Computed values

With r²SCAN, we obtain for C₁₆H₁₃CuIN₂P (P-1) an E_g (r2SCAN, no SOC) of 2.12 eV.
As measured, Rb2CdSe2O6 (R-3m) has a band gap of 4.75 eV (powder, UV-vis diffuse reflectance). Calculations on Rb₂CdSe₂O₆ (R-3m) with r²SCAN yield an E_g (r2SCAN, no SOC) of 4.46 eV.
With r²SCAN, we obtain for HfNiSr₂O₆ (Fm-3m) an E_g (r2SCAN, no SOC) of 1.11 eV.
With r²SCAN, we obtain for Y6Ge3S14 (P3) an E_g (r2SCAN, no SOC) of 1.51 eV.
With r²SCAN, we obtain for SnSr₂Se₂S₂ (P2₁/m) an E_g (r2SCAN, no SOC) of 1.89 eV.
Calculations on Ba4HfO6 (R-3c) with r²SCAN yield an E_g (r2SCAN, no SOC) of 3.52 eV.
With r²SCAN, we obtain for NH₄Ge₃O₈B (P-1) an E_g (r2SCAN, no SOC) of 4.05 eV.
Calculations on C₁₇H₁₁NO₄ (P-1) with r²SCAN yield an E_g (r2SCAN, no SOC) of 3.17 eV.